DFT results

With DFT-LDA, we obtain for V substituting for Hf in HfTe2 (space group P-3m1) (1 in 9) (remark: doubtful: it includes the strain energy of another functional's geometry) a substitutional energy of 1.97 eV. With MEAM (force field), we obtain for MoSi2-type Ti2Pd (space group I4/mmm) (-0.75% biaxial strain in the (001) plane) (remark: doubtful: it relaxed to a cell whose proportions differ from the given one's by over 8%) a lowest zone-center optical phonon frequency (negative if imaginary) of 189.8 cm^-1. Calculations on ZrTaGe2 (space group P4/mmm, No. 123) with r²SCAN yield a lowest zone-center optical phonon frequency (negative if imaginary) of 80.64 cm^-1, a phonon resistivity ρph perpendicular to c at room temperature of 59.21 μΩ-cm, a phonon resistivity ρph parallel to c at room temperature of 38.63 μΩ-cm, an electron-phonon coupling constant λ of 0.810 and an electronic mean free path at room temperature of 3.272 nm. Calculations on c-BN (-4.5% biaxial strain in the (001) plane) with GFN1-xTB (tight binding) (remark: without LO-TO splitting) yield a maximum zone-center phonon frequency (no LO-TO splitting) of 1091 cm^-1. Experiment gives unstrained BN (zinc blende (cubic), F-43m) a highest zone-centre phonon of 1056 cm⁻¹ (Raman scattering). Calculations on RbCl (space group Pm-3m, No. 221) (on the lattice of CsCl) with GGA-PBEsol yield a computed direct band gap of 4.478 eV. When unstrained RbCl (Fm-3m) is measured, the band gap is 8.29 eV. With GGA-PBE, we obtain for BaCrSeS (space group P2_1/m, No. 11) a formation energy from the elements of -1.26 eV/atom. With GGA-PBEsol, we obtain for Y2CuSi3 (space group Imm2) a room-temperature resistivity of 23.3 μΩ-cm. Calculations on Rb3AgO2 (space group Ibam) with r²SCAN yield a formation energy from the elements of -0.96 eV/atom. Calculations on Tl2TiCl6 (space group Fm-3m, No. 225) with r²SCAN+rVV10 yield a magnetic moment of 0.00 μB per atom. With GGA-PBE, we obtain for LiLaTe2 (space group Fm-3m) a formation energy from the elements of -1.21 eV/atom. With r²SCAN+U, we obtain for K2InCrCl6 (space group R-3m, No. 166) a maximum magnetic moment on an individual atom of 2.83 μ_B, a saturation magnetic polarisation Js of 0.00 T and an energy gain of the FM state over the most stable alternative spin configuration of -11 meV per magnetic atom. Calculations on MgZnO2 (space group P-4m2) with PW91 yield an average electron effective mass of 0.26 m_0. Calculations on Sr3W2O9 (space group R-3c) with HSE yield a computed minimum direct band gap of 5.02 eV and a computed band gap with SOC of 4.90 eV. Calculations on CoO(OH) (space group R3m, No. 160) with r²SCAN+rVV10 yield a mass density of 5.02 g/cm3 and an energy of cohesion of 4.55 eV/atom. In experiments on CoO(OH) (R-3m), the density is 4.6 g/cm³. Calculations on Sr in Al30Ga6N36 with HSE06 with charge correction, and PBE+U band edges corrected to HSE06 yield a trap energy measured from the top of the valence band of 1.486 eV. With derived from a calculation of effective masses (r²SCAN on HSE06+D3's structure, without spin-orbit coupling), we obtain for InTeI (space group Cmc21) an electron effective mass averaged in the layer plane from r2SCAN of 0.18 m_0.